compound  symmetry  case  functional  remark  maximum zone-center phonon frequency (no LO-TO splitting) [cm⁻¹]  measured
Pb2SnSSe2  P-3m1  -  AM05  without LO-TO splitting  207  -
S4 Te1 Zr1  P2/m  -  r2SCAN+D3(BJ)  without LO-TO splitting  318  -
S1 Se1 Si1  Ima2  -  r2SCAN+rVV10  without LO-TO splitting  586  -
cobalt silicide CoSi  Immm  +2.25% shear strain between [010] and [001]  DFT (r2SCAN)  without LO-TO splitting  534  unstrained CoSi (B20 cubic, P213): highest zone-centre phonon 423.4 cm⁻¹ (single crystal, 40 K, inelastic neutron scattering)
Sc2CO  R-3m  -  DFT (PBEsol)  without LO-TO splitting  637  -
intermetallic CoNiCuSn2  P3m1  -2% biaxial strain in the (11-20) plane  DFT (r2SCAN)  without LO-TO splitting  278  -
intermetallic Rh5Ni  P4/mmm  +1% uniaxial strain along [001]  DFT (r2SCAN)  without LO-TO splitting  250  -
Hf1 O8 Si2 Ti1  I-4m2  -  DFT (r2SCAN)  without LO-TO splitting  1069  -
Ti2Ru3Bi2  R3m  on the lattice of Ti2Ru3Sb2  PET-MAD-S 1.6 (machine-learned potential)  without LO-TO splitting  268  -
C2 Mn1 N2 S2  C2/m  -  r2SCAN+rVV10  without LO-TO splitting  2142  -
strontium calcium oxide SrCa3O4  Pm-3m  +3% biaxial strain in the (001) plane  DFT (PBEsol)  without LO-TO splitting  421  -
LaPO4  P6222  -  DFT (r2SCAN)  without LO-TO splitting  1086  LaPO4 (P21/c): highest zone-centre phonon 1092 cm⁻¹ (powder, 295 K, infrared absorption)
intermetallic CoNi2Ag  R-3m  -  PET-OMat-S (machine-learned potential)  without LO-TO splitting  278  -
indium gallium aluminum nitride In2GaAlN4  P3m1  -  DFT (PBEsol)  without LO-TO splitting  734  -
palladium boride PdB  Cmcm  -  DFT (PBEsol)  without LO-TO splitting  808  -
rubidium nickel selenide RbNiSe2  I-4m2  -  DFT (r2SCAN)  without LO-TO splitting  281  -
calcium platinum germanide CaPtGe  Imm2  at 3 GPa  SevenNet-0 (machine-learned potential)  without LO-TO splitting  206  -
Al1 As1 Ga4 Sb4  R3m  -  DFT (PBEsol)  without LO-TO splitting  324  -
calcium zinc oxide Ca3ZnO4  P4/mmm  -  DFT (r2SCAN)  has imaginary modes; without LO-TO splitting  618  -
intermetallic RhSn  P6_3/mmc  on the lattice of RhBi  DFT-LDA  without LO-TO splitting  180  -
As1 In4 P2 Sb1  P3m1  -  WC  without LO-TO splitting  312  -
S1 Se1 Zr1  P2_1/m  +0.75% biaxial strain in the (100) plane  rVV10  without LO-TO splitting  297  -
H2 Ra2 Te1  I4/mmm  -  r2SCAN+rVV10  without LO-TO splitting  795  -
BaTeO4  P21/c  -  DFT (r2SCAN)  without LO-TO splitting  774  -